Within LDA, tetragonal FeSb2O6 in #136 is found to have a near-Fermi-level density of states (DOS, window half-width ≈ 0.4 eV) of 0.324 states/eV per atom, a spin polarisation near the Fermi level of -89.07 % and a highest spin moment of any atom of 3.632 μB.
W at the Mo position (site 2 of 2) in orthorhombic TaMo2VS8 in #25 (1/4 substitution) was studied in r²SCAN, where its near-Fermi-level density of states (DOS, window half-width ≈ 0.4 eV) equals 0.460 states/eV per atom.
Within PBEsol+SOC, FeAu2In in Pmmm is found to have a near-Fermi-level density of states (DOS, window half-width ≈ 0.4 eV) of 0.725 states/eV per atom, a highest spin moment of any atom of 2.594 μB and a highest atom-resolved orbital moment m_L in absolute value of 0.048 μB.
CrB-type MnB was studied in HSE06, where its near-Fermi-level density of states (DOS, window half-width ≈ 0.4 eV) equals 0.264 states/eV per atom, its spin polarisation near the Fermi level equals -22.45 % and its highest spin moment of any atom equals 3.174 μB.
Within r²SCAN, a neutral Sn antisite on the Pt site in cubic SnPtHf6 in #200 (supercell of 32 atoms) is found to have a near-Fermi-level density of states (DOS, window half-width ≈ 0.4 eV) of 0.777 states/eV per atom.
Within r²SCAN, Ag at the Pt position in tetragonal Au8Pt4La in #139 (with 6.25% silver) is found to have a near-Fermi-level density of states (DOS, window half-width ≈ 0.4 eV) of 0.371 states/eV per atom.
Within r²SCAN, NbV5Ir2 in P-4m2 is found to have a near-Fermi-level density of states (DOS, window half-width ≈ 0.4 eV) of 0.750 states/eV per atom, a maximum zone-centre phonon frequency ω_max of the modelled cell of 359.4 cm⁻¹ and a mixing energy relative to Nb3Ir and V3Ir in the Pm-3n structure of 40.03 meV atom⁻¹.
Within PBEsol, orthorhombic Ni6PdFe5 in #65 (uniaxial strain ε = -4.5% along [100]) is found to have a near-Fermi-level density of states (DOS, window half-width ≈ 0.4 eV) of 0.907 states/eV per atom, a spin polarisation near the Fermi level of -39.94 %, a highest spin moment of any atom of 2.690 μB, a strain energy E_s of 9.451 meV atom⁻¹ and a uniaxial stress σ (positive in tension) of -5.180 GPa.
orthorhombic Fe4Mn8Y in #71 was studied in AM05 (remark: doubtful), where its near-Fermi-level density of states (DOS, window half-width ≈ 0.4 eV) equals 1.383 states/eV per atom, its spin polarisation near the Fermi level equals 4.45 % and its highest spin moment of any atom equals 0.993 μB.
monoclinic Pt3Nb in #11 (pressure: 15 GPa) was studied in PBEsol, where its near-Fermi-level density of states (DOS, window half-width ≈ 0.4 eV) equals 0.499 states/eV per atom.
Within r²SCAN, tetragonal GaAlNb8Ge2 in #89 is found to have a near-Fermi-level density of states (DOS, window half-width ≈ 0.4 eV) of 0.675 states/eV per atom and a maximum zone-centre phonon frequency ω_max of the modelled cell of 394.2 cm⁻¹.
Within PBEsol, In at the Mg position (14-fold site) in tetragonal YMg3Ca2 in #123 (1/12 substitution) is found to have a near-Fermi-level density of states (DOS, window half-width ≈ 0.4 eV) of 0.868 states/eV per atom.
tetragonal AlMo2Ti3 in #123 was studied in r2SCAN+rVV10, where its near-Fermi-level density of states (DOS, window half-width ≈ 0.4 eV) equals 0.967 states/eV per atom.
cubic SnMn3C in #221 was studied in PBEsol, where its near-Fermi-level density of states (DOS, window half-width ≈ 0.4 eV) equals 0.814 states/eV per atom, its spin polarisation near the Fermi level equals -30.01 % and its highest spin moment of any atom equals 0.959 μB. In the lab, SnMn3C (Pm-3m) shows an ordered moment of 2.3 μB (cubic antiperovskite, for Mn, 6 K, neutron powder diffraction).
Within HSE06, Fe at the W position (next to 4 V and 4 W) in cubic W2VNb in #216 (with 6.25% iron) is found to have a near-Fermi-level density of states (DOS, window half-width ≈ 0.4 eV) of 0.640 states/eV per atom.
cubic PdSi2 in #225 was studied in MS0, where its near-Fermi-level density of states (DOS, window half-width ≈ 0.4 eV) equals 0.289 states/eV per atom.